Calculated properties

r2SCAN0 predicts that CaC2 (I4/mmm, No. 139) has a volume of 15.9 Å³/atom. As measured, CaC2 (P-1) has a volume of 16.32 Å³/atom (diffraction). PBEsol+DMFT at 600 K with a fixed double counting gives Sc5Co2Pd4Sn2Sb3 (I-4m2, No. 119) (double counting: fixed, bands: pbesol, kelvin: 600) a magnetic ions' share of the states at the poorer edge of the gap by DMFT, taken as 0 if there is no gap or a wide band sets it of 0.00 %. HSE06 predicts that a film of BAs(110) (F-43m) on BeS(110) (F-43m) (remark: this method missed its lab check) has a conduction offset (film less substrate) of 0.16 eV. HSE06 predicts that a complex of a Li interstitial defect and a Zr-on-Si substitution in α-quartz SiO2 (remark: the host may rearrange around Zr_Si–Li_i(-1); the host may rearrange around Li_i(-1)) has a binding energy (positive if they attract) (Fermi level at the conduction band's bottom) of 0.92 eV. r2SCAN with HSE06's shift predicts that a-B2CH2 (density 1.297 g/cm³) (remark: a learned potential made the glass; this method failed a lab check: refractive index) has a refractive index at 633 nm of 1.963. r2SCAN with HSE06 band edges gives C on O's site in Ag3NSeO3 (R3c) a transition level above valence band (+2/+1) of 0.51 eV, a transition level below conduction band (+2/+1) of 1.35 eV, a transition level above valence band (+1/0) of 1.01 eV and a transition level below conduction band (+1/0) of 0.84 eV. r2SCAN gives SrMn5As3 (Cmcm) an electrons per atom (filled shells, Mn 3d) of 5.7, a band centre from the Fermi level (filled shells, Mn 3d) of -3.21 eV, an electrons per atom (filled shells, As 4s) of 1.7, a band centre from the Fermi level (filled shells, As 4s) of -12.30 eV, an electrons per atom (filled shells, As 4p) of 4.3 and a band centre from the Fermi level (filled shells, As 4p) of -4.33 eV. r2SCAN predicts that Ba2InGa4Ge3 (P-4m2, No. 115) has an interband ε2 (0.5 eV) of 60, an interband ε2 (0.75 eV) of 43, an interband ε2 (1 eV) of 30, an interband ε2 (1.25 eV) of 25, an interband ε2 (1.5 eV) of 22 and an interband ε2 (2 eV) of 23. AM05 predicts that MgNi6As4 (P-6m2, No. 187) has a density of states within about 0.4 eV of the Fermi level of 0.574 states/eV per atom. r2SCAN+rVV10 predicts that Rb4KTl3Cl8 (R-3m) has a mean electron mass of 0.58 m_e. r2SCAN predicts that Sr2ScRh4Sn3 (P-4m2, No. 115) has a plasma frequency of 3.08 eV, a rms Fermi velocity of 4.19 ×10⁵ m/s, a resistivity times mean free path of 22.3 ×10⁻¹⁶ Ω m², a lowest plasma frequency of 2.45 eV, a highest plasma frequency of 3.35 eV and a resistivity times mean free path along best axis of 18.7 ×10⁻¹⁶ Ω m². r2SCAN gives a neutral F vacancy in Ba2WO3F4 (Cc, No. 9) (Wyckoff position 4a at (0.0, 0.15, 0.38), F-rich limit) a defect formation energy of 4.96 eV. r2SCAN predicts that CaLaIr2Al (Imm2) has a states at the Fermi level per eV per atom of its element (Ca 3d) of 0.17, a states at the Fermi level per eV per atom of its element (La 5d) of 0.66, a states at the Fermi level per eV per atom of its element (La 4f) of 0.080, a states at the Fermi level per eV per atom of its element (Ir 5d) of 0.36 and a states at the Fermi level per eV per atom of its element (Al 3p) of 0.51. r2SCAN+rVV10 predicts that C9H15N3O (P-1, No. 2) has a field gradient Vzz (O) of -13.1 ×10²¹ V/m², a field gradient's asymmetry (O) of 0.67, a quadrupole coupling size (O) of 8.13 MHz and a highest NQR line (O) of 2.27 MHz. r2SCAN+U gives TbBiV2W2O12 (P21, No. 4) a bulk modulus of 161 GPa. HSE06 predicts that the (101) surface of Cs2HgO2 (I4/mmm) (ending in Cs over O, from the bulk band edges) has a surface electron affinity of 0.40 eV.